{"compound": "Sr2SO", "space_group": "P4/mmm", "method": "HSE06@PBE", "calculated band gap [eV]": 3.7}
{"compound": "cubic SrTiO3", "system": "+1.5% [111] uniaxial strain", "method": "GGA-PBE", "calculated smallest direct gap [eV]": 2.167, "experimental value": "unstrained SrTiO3 (cubic perovskite, Pm-3m): smallest direct gap = 3.77 eV (single crystal, 300 K, spectroscopic ellipsometry)"}
{"compound": "CdZrF6", "space_group": "Fm-3m", "method": "HSE", "calculated band gap [eV]": 8.2}
{"compound": "NiMn2FeSe4", "space_group": "I-4", "method": "r²SCAN", "density [g/cm³]": 4.95, "energy above competing phases [meV/atom]": 68, "cohesive energy [eV/atom]": 3.82, "states at Fermi level [per eV per atom]": 0.44}